{"compound": "alpha-strontium metatantalate", "system": "negative charge carriers (e⁻)", "method": "HSE06 + spin-orbit coupling", "300 K Seebeck coefficient when doped to 1e+18 carriers per cubic centimeter [uV/K]": -541, "300 K Seebeck coefficient when doped to 1e+19 carriers per cubic centimeter [uV/K]": -344, "300 K Seebeck coefficient when doped to 1e+20 carriers per cubic centimeter [uV/K]": -163, "300 K Seebeck coefficient when doped to 1e+21 carriers per cubic centimeter [uV/K]": -54}
{"compound": "fcc argon", "space_group": "Fm3̄m", "method": "r2SCAN+rVV10", "E above hull [meV per atom]": 0.0, "atomisation energy per atom [eV/atom]": 0.11, "calculated density [g/cm³]": 1.90, "lab value": "cohesive energy 0.08 eV per atom (fcc), density 1.654 g/cm³ (fcc, x-ray)"}
{"compound": "Cs₃Cu₂I", "space_group": "P4/mmm", "method": "GGA-PBEsol", "V/N [Å3/atom]": 40}
{"compound": "CaScAsF₂", "space_group": "P3m1", "method": "r²SCAN", "V/N [Å3/atom]": 17}
{"compound": "CsNaPdH₂", "space_group": "I4mm", "method": "r²SCAN", "Pd–H nearest-neighbor distance [Å]": 1.66, "Na–H nearest-neighbor distance [Å]": 2.87, "Cs–H nearest-neighbor distance [Å]": 2.92}
{"compound": "Mg₄IrCuGe₂", "space_group": "P6̄m2", "method": "LDA", "V/N [Å3/atom]": 17}
{"compound": "C₁₀H₂F₄O₂S", "space_group": "P1̄", "method": "LDA", "remark": "doubtful", "hole effective mass (harmonic mean over directions) [m_e]": 8.416}
{"compound": "BaAgO₂", "space_group": "P4/mmm", "method": "r²SCAN", "VLT (10 nm film) [%]": 89, "spectral width of the indefinite-permittivity range [eV]": 1.75, "average interband contribution to Im(ε) in the 800–2500 nm range": 0.30}
{"compound": "BaCuScSe₃", "space_group": "P2₁/m", "method": "r2SCAN+rVV10", "V/N [Å3/atom]": 25}
{"compound": "ThSiO₄ (100) [I4₁/amd]/KBr (110) [Fm3̄m]", "method": "r2SCAN+rVV10 with HSE06 band edges", "hole barrier from ThSiO₄ into KBr [eV]": -0.45, "electron barrier from KBr into ThSiO₄ [eV]": 0.83}
{"compound": "Sr₃LaSe₄", "space_group": "Cmmm", "method": "GGA-PBEsol", "ΔEf [eV/atom]": -2.0}
{"compound": "Tl₂NpGeS₄", "space_group": "P2/m", "method": "r2SCAN+rVV10", "V/N [Å3/atom]": 25}
{"compound": "SrRuF6", "space_group": "P-1", "method": "r2SCAN shifted to the HSE06 gap", "refractive index in the long-wavelength limit": 1.67, "ε∞": 2.79, "optical constant n at 589 nm": 1.70, "Δn (long-wavelength limit)": 0.074, "Δn(589 nm)": 0.078, "E_onset (direct absorption, α = 1/μm) [eV]": 2.62}
{"compound": "WO₃ (001) [P4/nmm] on BN (110) [F4̄3m]", "method": "r2SCAN+rVV10", "work of separation [J m-2]": 0.499, "minimum distance across the interface d_min [Å]": 1.56, "interface dipole Δ [eV]": -1.26}
{"compound": "α-titanium", "space_group": "P6₃/mmc", "method": "MS1", "basal-plane ρλ [10⁻¹⁶ Ω m²]": 13.28, "product of resistivity and electron mean free path along the c direction [10⁻¹⁶ Ω m²]": 9.863}
{"compound": "CsTlSnCl5Br", "space_group": "Imm2", "method": "r2SCAN+SOC", "calculated Eg (direct) [eV]": 2.578}
{"compound": "NaMgCo2F8", "space_group": "Cmmm", "method": "r2SCAN+U shifted to the HSE06 gap", "calculated offset of the absorption onset above the band gap [eV]": 0.04, "E_onset (direct absorption, α = 10/μm) [eV]": 0.61, "direct-transition absorption coefficient α(589 nm) [per μm]": 0.064}
{"compound": "Nb5Ge3", "space_group": "I4/mcm", "system": "at 300 K", "method": "r²SCAN", "remark": "metallic, and in good metals electrons carry most of the heat; the lattice part leaves out scattering by electrons, so may be too high", "κe (Wiedemann–Franz, 300 K) [W/(m·K)]": 21, "lattice thermal conductivity along the a axis [W/(m·K)]": 13, "κ_lat (b axis) [W/(m·K)]": 13, "lattice thermal conductivity κl in the c direction [W/(m·K)]": 10}
{"compound": "La₃LuO₆", "space_group": "P3m1", "system": "under 15 GPa pressure", "method": "HSE", "V/N [Å3/atom]": 14}
{"compound": "Nb₄As₃", "space_group": "Cmcm", "method": "r²SCAN", "ε″ (interband, 3 eV)": 15, "ε″ (interband, 5 eV)": 12}
{"compound": "WS₂ (0001) [P6₃/mmc]/CeO₂ (111) [Fm3̄m]", "method": "r2SCAN+rVV10 with HSE06 band edges", "hole barrier from WS₂ into CeO₂ [eV]": 1.50, "electron barrier from CeO₂ into WS₂ [eV]": -0.47}
{"compound": "Sr₂Bi₂O₂Te₃", "space_group": "C2/m", "method": "GGA-PBEsol", "remark": "doubtful", "hole effective mass (harmonic mean over directions) [m_e]": 0.383}
{"compound": "Li₃NpSe₄", "space_group": "P2/c", "method": "HSE", "calculated band gap [eV]": 0.7}
{"compound": "NbVCrFe", "space_group": "F4̄3m", "method": "r²SCAN", "free-carrier plasma frequency [eV]": 4.90, "Fermi velocity vF (rms) [×10⁵ m/s]": 4.18, "product of electrical resistivity ρ and carrier mean free path λ [×10⁻¹⁶ Ω m²]": 9.18, "spin polarization of the current [%]": -4}
{"compound": "SrV6O11", "space_group": "P63/mmc", "method": "r²SCAN", "V/N [Å3/atom]": 11, "lab value": "volume 10.70 Å³/atom (diffraction)"}
{"compound": "Sr3Al2Bi4", "space_group": "C2/c", "system": "(10-1) surface, ending in AlBi over Sr, from the bulk band edges", "method": "HSE", "surface electron affinity χ [eV]": 3.0}
{"compound": "Li3Ni2(CO3)4", "space_group": "P1", "method": "r2SCAN+U", "me* (DOS) [m_e]": 21, "electron effective density of states (Nc) at room temperature [per cm³]": 2.4e+21, "E(next same-spin CB) − E(lowest CB) [eV]": 1.96, "effective mass (holes) [m_e]": 47, "hole DOS effective mass [m_e]": 15, "300 K effective density of valence-band states NV [per cm³]": 1.5e+21}
{"compound": "Nb5Cu4Ge4", "space_group": "I4/m", "method": "r²SCAN", "principal EFG component Vzz at the Cu site [×10²¹ V/m²]": -1.02, "EFG asymmetry parameter η at the Cu site": 0.31, "Cu quadrupolar coupling constant CQ (absolute value) [MHz]": 5.44, "highest pure quadrupole resonance frequency of copper [MHz]": 2.76, "principal EFG component Vzz at the Ge site [×10²¹ V/m²]": 2.24, "EFG asymmetry parameter η at the Ge site": 0.46}
{"compound": "GdMnGe₂O₇", "space_group": "Cmme", "method": "r2SCAN+U and HSE06", "static relative permittivity": 12}
{"compound": "Sr₂Mg₆In₃", "space_group": "P6̄2m", "method": "r²SCAN", "ε″ (interband, 0.5 eV)": 100, "ε″ (interband, 0.75 eV)": 56, "ε″ (interband, 1 eV)": 31, "ε″ (interband, 1.25 eV)": 25, "ε″ (interband, 1.5 eV)": 21, "ε″ (interband, 2 eV)": 14}
{"compound": "Ti2PdN", "space_group": "Cmcm", "method": "r²SCAN", "ε″ (interband, 3 eV)": 16, "ε″ (interband, 5 eV)": 7.8}
{"compound": "Ca₄AuGa₃", "space_group": "Pmm2", "method": "r²SCAN", "elastic stiffness C44 [GPa]": 31.4, "elastic stiffness C55 [GPa]": 23.4, "elastic stiffness C66 [GPa]": 36.7}